Computed values

Within DFT-r2SCAN, monoclinic TiMo3N4 (P2/m, no. 10) (ε_biax = +3% in the (001) plane) is found to have a mean atomic volume of 10 Å³ per atom.
Within DFT-PBEsol, tetragonal Rh8Cu (I4/mmm, no. 139) is found to have a mean atomic volume of 13 Å³ per atom.
SrMgZnGa2 (I-4m2) (at 3 GPa) was studied in DFT-HSE06, where its mean atomic volume equals 21 Å³ per atom.
Experimentally, unstrained Al (Fm-3m) has a volume of 16.60 Å³/atom (diffraction). hexagonal close-packed Al (uniaxially strained by -0.8% along [0001]) was studied in MS2, where its mean atomic volume equals 16 Å³ per atom.
Within DFT-PBEsol, tetragonal ordered W0.5Mo0.5Ru (I4/mmm, no. 139) is found to have a mean atomic volume of 14 Å³ per atom.
Within DFT-r2SCAN, Cu2SnTeS2 (Cmc21) is found to have a mean atomic volume of 23 Å³ per atom.
trigonal ScTe2 (P-3m1, no. 164) was studied in r2SCAN+rVV10, where its mean atomic volume equals 30 Å³ per atom.
rhombohedral ordered HgS0.2Te0.8 (R3m, no. 160) was studied in DFT-r2SCAN, where its mean atomic volume equals 34 Å³ per atom.